First-principles data

Crystal & Space group & Case & Functional & Result & experiment \\
\hline
wurtzite ZnS & P63mc & +3% biaxial strain in the (0001) plane & DFT-LDA & strain-induced change in total energy 16.37 meV per atom; average in-plane stress (tensile positive) 4.676 GPa & - \\
half-Heusler lithium zinc nitride & - & - & DFT (PBEsol) & theoretical energy gap 0.71 eV & band gap 1.98 eV (photoacoustic spectroscopy) \\
ruthenium carbide & F-43m, cubic & - & r2SCAN meta-GGA & magnetic moment per atom 0.00 μB/atom & - \\
Pd8Co & I4/mmm, tetragonal & - & r2SCAN meta-GGA & theoretical energy gap 0.00 eV & - \\
TlCdBa & Pnma, orthorhombic & - & r2SCAN meta-GGA & density 7.59 g/cm3; E_compound − E_competing phases -13 meV per atom; E_coh per atom 2.19 eV atom⁻¹; density of states at the Fermi level 0.74 per eV per atom & - \\
Co10YLu & P6/mmm, hexagonal & - & DFT (PBE) & magnetic moment per atom 1.19 μB/atom & - \\
Ti2MgO3 & R-3m, rhombohedral & - & r2SCAN meta-GGA & average volume per atom 9.4 Å³ per atom & - \\
SnGeSb2Te2Se3 & Cm, monoclinic & - & MACE-MPA-0 (machine-learned potential) & maximum zone-centre vibrational frequency of the computational cell 181.0 1/cm; mixing enthalpy with respect to Cm SnGeSb2Te5 and Cm SnGeSb2Se5 7.671 meV per atom & - \\
KSbB2O6 & R-3, rhombohedral & - & HSE06 hybrid DFT & theoretical minimum direct band gap 6.00 eV & - \\
manganese(III) oxide & C2/c, monoclinic & - & r2SCAN+U & theoretical minimum direct band gap 1.15 eV & Mn2O3 (ζ, perovskite, P-1): band gap 0.45 eV (direct) \\
RuPo2 & C2/m, monoclinic & - & r2SCAN+rVV10 & E_form 0.03 eV atom⁻¹ & - \\
monoclinic lanthanum disulfide & - & - & HSE06 hybrid DFT & theoretical energy gap 1.26 eV & - \\
HfCsF5 & C2/m, monoclinic & - & r2SCAN meta-GGA & total (electronic + ionic) dielectric constant 9.8 & - \\
InYN2 & Pna21, orthorhombic & - & HSE06 hybrid DFT & theoretical minimum direct band gap 2.70 eV & - \\
Au3PbSi & Amm2 & - & DFT (PBEsol) & density 13.27 g/cm3; density of states at the Fermi level 0.353 per eV per atom & - \\
Co8Ce3P6 & Amm2, orthorhombic & - & r2SCAN meta-GGA & density 7.56 g/cm3; E_compound − E_competing phases 46 meV per atom; E_coh per atom 4.98 eV atom⁻¹; density of states at the Fermi level 0.53 per eV per atom & - \\
InPbTe2 & P4/mmm & (110) surface, 12.6 Å film & PET-OMat-S (machine-learned potential) & surface energy γ 0.13 J/m2 & - \\
ScAsO3 & R-3 & - & r2SCAN+rVV10 & E_form -2.56 eV atom⁻¹ & - \\
bromellite (beryllium oxide) & - & 3 GPa & DFT (PBEsol) & Debye temperature from elastic constants 1245 K & BeO (P63mc) at ambient pressure: Debye temperature 1173 K \\
CaC2-type barium peroxide & - & -2.4% biaxial strain parallel to (001) & r2SCAN meta-GGA & lowest optical phonon frequency at Γ (imaginary shown as negative) 172.0 1/cm & - \\
GaRh2Mg & Fm-3m, cubic & - & r2SCAN meta-GGA & density 8.97 g/cm3; E_coh per atom 4.59 eV atom⁻¹; density of states at the Fermi level 0.28 per eV per atom & - \\
Cu2BaO2 & Fmmm, orthorhombic & - & r2SCAN meta-GGA & average electron effective mass 0.33 mₑ & - \\
Ba3Zr2O9 & Cmce, orthorhombic & - & r2SCAN+rVV10 & density 6.00 g/cm3; E_compound − E_competing phases 83 meV per atom; E_coh per atom 6.17 eV atom⁻¹ & - \\
Zr5Te2 & I4/mmm, tetragonal & - & rev-vdW-DF2 & density 6.94 g/cm3; density of states at the Fermi level 0.61 per eV per atom & - \\